MgB in R-3m, rhombohedral by r²SCAN → B 2p orbital occupancy per atom 3.0, occupied B 2p band center relative to the Fermi level -4.12 eV
TiPt$_5$Si in P4/mmm, tetragonal by r²SCAN → formation energy per atom -0.9 eV atom⁻¹
rubidium vanadium(III) diphosphate in P2$_1$/c, monoclinic by r2SCAN+U → magnetisation μ$_{0M}$ 0.15 T
YScCmSbO7 in Imma by r2SCAN shifted to the HSE06 gap → direct absorption edge (α = 1 μm⁻¹) 4.88 eV, computed absorption onset energy minus bandgap 0.67 eV, direct absorption edge (α = 10 μm⁻¹) 5.98 eV, linear absorption coefficient (direct transitions, 589 nm) 0.00 per μm, ideal solar cell efficiency η (thickness L = 0.5 μm, direct absorption) 0.0 %
EuFeOSe in P4/nmm, tetragonal by r²SCAN → density of states at the Fermi level 0.90 per eV per atom
Ag$_7$CrF$_{12}$ in R-3, rhombohedral by r2SCAN+U → ρλ figure of merit along the worst transport axis 115 ×10⁻¹⁶ Ω m², transport spin polarisation 100 %
Sr$_2$GaSn in Amm2, orthorhombic by r²SCAN → electronic density of states N(E$_F$) with SO coupling 0.33 per eV per atom
HgCrSeO6 in C2 by r²SCAN → E$_{hull}$ 87 meV atom⁻¹, cohesive energy 3.66 eV atom⁻¹, density ρ 6.78 g cm⁻³, heat of formation with spin-orbit effects included -1.044 eV atom⁻¹
CuS$_2$(100) with a TiRu(100) overlayer by r2SCAN+rVV10 → ideal work of separation (W$_{sep}$) 4.80 J/m2, shortest film–substrate distance 2.32 Å, work function difference (TiRu minus CuS$_2$) -1.47 eV
BaLaIr in P-3m1, trigonal by r2SCAN+rVV10 → average Bader volume of Ba 50.0 Å³, average Bader volume of La 25.1 Å³, average Bader volume of Ir 40.4 Å³
BaPtZnGa$_2$ in I-4m2, tetragonal by HSE06 (remark: without LO-TO splitting) → highest Γ-point phonon frequency 194 cm-1
YTiO$_3$ in Cc, monoclinic by r2SCAN+U → largest local moment 0.66 μB, magnetisation μ$_{0M}$ 0.00 T, ferromagnetic stabilization energy relative to the lowest competing magnetic order -4 meV per magnetic atom [observed: YTiO3 (Pnma): ordered moment 0.753 μB (for Ti, the component along the 7.6 Å axis, at 2 K, by neutron diffraction, on a powder); YTiO3 (orthorhombic GdFeO3-type perovskite, Pnma): saturation moment per atom 0.16 μB (single crystal, magnetometry)]
SrHfO3/LaScO3 on BaSnO3(001) by a dielectric-dependent hybrid+SOC (remark: this method failed a lab check: barrier for electrons) → band offset CBM(LaScO$_3$) − CBM(SrHfO$_3$) 0.183 eV
Li$_4$NpO$_5$ in I4/m, tetragonal by r2SCAN+U → density ρ 5.85 g cm⁻³, ΔE vs. competing phases -30 meV atom⁻¹
chalcopyrite CuGaSe2 in I-42d, at 300 K by r²SCAN → median phonon MFP for thermal transport 280 nm, median v$_g$ of heat-carrying phonons 2.5 km s⁻¹, median phonon scattering time for heat-carrying modes 120 ps
amorphous Si$_{0.79}$Y$_{0.21}$O$_{1.65}$N$_{0.16}$ by r²SCAN (remark: a learned potential made the glass) → formation energy per atom (ΔE$_f$) -2.890 eV atom⁻¹
BaAg$_2$Ge$_2$ in I4/mmm, tetragonal by r²SCAN → Ba 5d PDOS at E$_F$ (states/eV/Ba atom) 0.34, Ag 4d PDOS at E$_F$ (states/eV/Ag atom) 0.074, Ge 4s PDOS at E$_F$ (states/eV/Ge atom) 0.038, Ge 4p PDOS at E$_F$ (states/eV/Ge atom) 0.51
Sr$_3$ErRhO$_6$ in R-3c, rhombohedral, calculated at 600 K by r²SCAN → median phonon MFP for thermal transport 14 nm, median v$_g$ of heat-carrying phonons 2.9 km s⁻¹, median phonon scattering time for heat-carrying modes 4.0 ps
KZnAs in P-6m2, hexagonal, calculated at 300 K by r2SCAN+rVV10 → frequency at which the normalised accumulated lattice thermal conductivity for 100 nm crystallites reaches 50% 76 cm-1, frequency at which the normalised accumulated lattice thermal conductivity for 100 nm crystallites reaches 90% 158 cm-1
NaCeS$_2$ in R-3m, rhombohedral by r²SCAN → DOS effective mass m$_d$* of the conduction band 8.3 m0, conduction-band effective DOS at 300 K 6e+20 cm⁻³, energy offset of the next same-spin conduction band 0.00 eV, exchange splitting between the conduction band minima of the two spin channels 0.20 eV, hole effective mass 29 m0, density-of-states mass m$_d$* for holes 22 m0
Y2C3N6 in C2/m, Be substituting for C (site 2 of 2), 1 in 9 by r²SCAN (remark: doubtful) → total spin moment per cell 2 μB, highest spin moment of any atom 0.711 μB
LaAgMgTe$_3$ in P2$_1$/m, monoclinic by r2SCAN+rVV10 → DOS effective mass m$_d$* of the conduction band 0.62 m0, conduction-band effective DOS at 300 K 1.2e+19 cm⁻³, splitting between the lowest and second-lowest conduction bands 0.39 eV, hole effective mass 0.65 m0, density-of-states mass m$_d$* for holes 0.78 m0, VB effective density of states at 300 K 1.7e+19 cm⁻³
SrLi2InGe in I4mm by r²SCAN → density of states within about 0.2 eV of the Fermi energy 0.439 states/eV per atom
Cr5B3 in I4/mcm by revPBE → formation energy per atom -0.4 eV atom⁻¹ [observed: formation enthalpy -248.9 kJ/mol, or -0.3225 eV/atom (tetragonal, 298 K)]
CsAlAs$_2$Se$_5$ in P1, triclinic by DD-r2SCANH with spin-orbit coupling → computed energy gap 2.7 eV
half-Heusler ZrCoSb by rev-vdW-DF2 → elastic constant C$_{33}$ 276 GPa, elastic constant C$_{44}$ 67.8 GPa, elastic constant C$_{66}$ 67.8 GPa
C$_{12}$H$_{14}$N$_2$O in P2$_1$, monoclinic by r2SCAN+rVV10 → incompressibility 12 GPa
Hf$_5$TaRu$_4$ in P4/mmm, tetragonal by r²SCAN → average Bader charge of Hf 1.42 e, average Bader charge of Ta -0.75 e, average Bader charge of Ru -1.59 e
strontium metaniobate in Pbam, orthorhombic, electron transport by HSE06+SOC → thermopower at 300 K for a doping level of 1e+18 cm⁻³ -498 μV/K, thermopower at 300 K for a doping level of 1e+19 cm⁻³ -302 μV/K, thermopower at 300 K for a doping level of 1e+20 cm⁻³ -128 μV/K, thermopower at 300 K for a doping level of 1e+21 cm⁻³ -34 μV/K
Cs$_3$K$_3$MnCl$_8$ in R-3m, rhombohedral by r2SCAN+U+rVV10 → DOS effective mass m$_d$* of the conduction band 0.33 m0, conduction-band effective DOS at 300 K 4.7e+18 cm⁻³, energy offset of the next same-spin conduction band 1.06 eV, exchange splitting between the conduction band minima of the two spin channels 0.20 eV, hole effective mass 38 m0, density-of-states mass m$_d$* for holes 15 m0
NbW$_3$S$_7$Te in P3m1, trigonal by r²SCAN (remark: doubtful: it includes the strain energy of another functional's geometry) → formation energy per atom -0.8 eV atom⁻¹
CsDy$_2$Cu$_3$S$_5$ in Cmcm, orthorhombic by HSE06 (remark: 4f levels left out) → computed direct band gap 2.43 eV